{"formula": "Ba2CuTeO6", "sg": "C2/m", "xc": "revPBE", "remark": "it relaxed far from the starting structure", "atomic volume [Å^3/atom]": 15.8, "experimental value": "Ba2CuTeO6 (I4/m): volume = 13.50 Å³/atom (diffraction)"}
{"formula": "La2PdIn2", "sg": "C2/m", "xc": "r2SCAN", "atomic volume [Å^3/atom]": 29.0}
{"formula": "CoNi3Fe2", "sg": "P2/m", "xc": "PBEsol", "atomic volume [Å^3/atom]": 10.7}
{"formula": "MgZnIn4O8", "sg": "F-43m", "xc": "r2SCAN", "atomic volume [Å^3/atom]": 12.7}
{"formula": "Zn2Ga2O5", "sg": "R3m", "xc": "r2SCAN", "atomic volume [Å^3/atom]": 10.9}
{"formula": "AgAuIn2S4", "sg": "I-4", "xc": "PBEsol", "atomic volume [Å^3/atom]": 23.7}
{"formula": "cubic perovskite SrNbO3", "sg": "Pm-3m", "xc": "MS0", "atomic volume [Å^3/atom]": 13.2, "experimental value": "SrNbO3 (Pnma): volume = 13.07 Å³/atom (diffraction)"}
{"formula": "LiY2AuO2Te2", "sg": "P-4m2", "case": "under uniaxial strain of +0.8% in the [100] direction", "xc": "HSE06", "atomic volume [Å^3/atom]": 19.8}
{"formula": "In4Al2NSbAs4", "sg": "Pm", "case": "+0.5% uniaxial strain along [100]", "xc": "r2SCAN+SOC", "atomic volume [Å^3/atom]": 25.1}
{"formula": "SnCdTeSe", "sg": "P4/mmm", "case": "P = 2 GPa", "xc": "CHGNet 0.3.0 (machine-learned potential)", "atomic volume [Å^3/atom]": 27.6}
{"formula": "ZnHg2SSe2", "sg": "Cmc21", "xc": "Stillinger-Weber (force field)", "atomic volume [Å^3/atom]": 25.2}
{"formula": "CaAt2", "sg": "P-3m1", "xc": "LDA", "atomic volume [Å^3/atom]": 40.6}